Bi2CoMnO6 (#15) by r²SCAN+U → largest site-resolved magnetic moment 2.75 Bohr magnetons, μ_0M 0.59 T, energetic preference for ferromagnetism over the lowest-lying alternative ordering 7 meV per magnetic atom
FeAgAl2 (P4/mmm) by r2SCAN → largest site-resolved magnetic moment 1.11 Bohr magnetons, μ_0M 0.00 T, absolute spin polarisation at the Fermi level 0.00 %, energetic preference for ferromagnetism over the lowest-lying alternative ordering -153 meV per magnetic atom
Ba2CuUO6 (#87) by r²SCAN+U → largest site-resolved magnetic moment 0.69 Bohr magnetons, μ_0M 0.00 T, energetic preference for ferromagnetism over the lowest-lying alternative ordering -1 meV per magnetic atom
Mn3AlSi2 (#99) by r2SCAN (remark: the magnetic order is undecided) → largest site-resolved magnetic moment 3.59 Bohr magnetons, μ_0M 0.00 T, absolute spin polarisation at the Fermi level 0.00 %, energetic preference for ferromagnetism over the lowest-lying alternative ordering -1.2 meV per magnetic atom
Cu8Al15SbO32 (#12) by r²SCAN+U → largest site-resolved magnetic moment 0.62 Bohr magnetons, μ_0M 0.00 T, absolute spin polarisation at the Fermi level 0.00 %, energetic preference for ferromagnetism over the lowest-lying alternative ordering -6 meV per magnetic atom
CaNi2PdO6 (#65) by r²SCAN+U → largest site-resolved magnetic moment 0.70 Bohr magnetons, μ_0M 0.00 T, absolute spin polarisation at the Fermi level 92 %
TlBa2FeO5 (#15) by r²SCAN+U → largest site-resolved magnetic moment 3.65 Bohr magnetons, μ_0M 0.00 T, energetic preference for ferromagnetism over the lowest-lying alternative ordering -160 meV per magnetic atom
Ba2MnTe3 (Pnma) by r²SCANh → largest site-resolved magnetic moment 4.43 Bohr magnetons, μ_0M 0.00 T, energetic preference for ferromagnetism over the lowest-lying alternative ordering -23 meV per magnetic atom
GdMn2O5 (Pbam) by r2SCAN → largest site-resolved magnetic moment 6.88 Bohr magnetons, μ_0M 0.00 T, energetic preference for ferromagnetism over the lowest-lying alternative ordering -21 meV per magnetic atom
Fe7Co3Al10 (P2/m) by r2SCAN (remark: the magnetic order is undecided) → largest site-resolved magnetic moment 2.25 Bohr magnetons, energetic preference for ferromagnetism over the lowest-lying alternative ordering -9 meV per magnetic atom
Mn2BeB2 (Cmmm) by r2SCAN → largest site-resolved magnetic moment 2.07 Bohr magnetons, μ_0M 0.00 T, absolute spin polarisation at the Fermi level 0.00 %, energetic preference for ferromagnetism over the lowest-lying alternative ordering -76 meV per magnetic atom
cupric oxide (#167) by r²SCAN+U → largest site-resolved magnetic moment 0.62 Bohr magnetons, μ_0M 0.00 T, energetic preference for ferromagnetism over the lowest-lying alternative ordering -58 meV per magnetic atom [experimental value: CuO (monoclinic tenorite, AF1 collinear AFM phase, C2/c): ordered moment 0.68 μB (for Cu, neutron diffraction)]
YVI5 (#63) by r²SCAN+U+rVV10 → largest site-resolved magnetic moment 2.66 Bohr magnetons, μ_0M 0.00 T, energetic preference for ferromagnetism over the lowest-lying alternative ordering -12 meV per magnetic atom
VTlH (#139) by r2SCAN → largest site-resolved magnetic moment 1.54 Bohr magnetons, μ_0M 0.00 T, absolute spin polarisation at the Fermi level 0.00 %, energetic preference for ferromagnetism over the lowest-lying alternative ordering -122 meV per magnetic atom
Zn2Ga3MoO8 (#95) by HSE06 → largest site-resolved magnetic moment 1.46 Bohr magnetons, μ_0M 0.00 T
Re3Fe2B (#194) by r2SCAN → largest site-resolved magnetic moment 2.70 Bohr magnetons, μ_0M 0.00 T, absolute spin polarisation at the Fermi level 0.00 %, energetic preference for ferromagnetism over the lowest-lying alternative ordering -119.9 meV per magnetic atom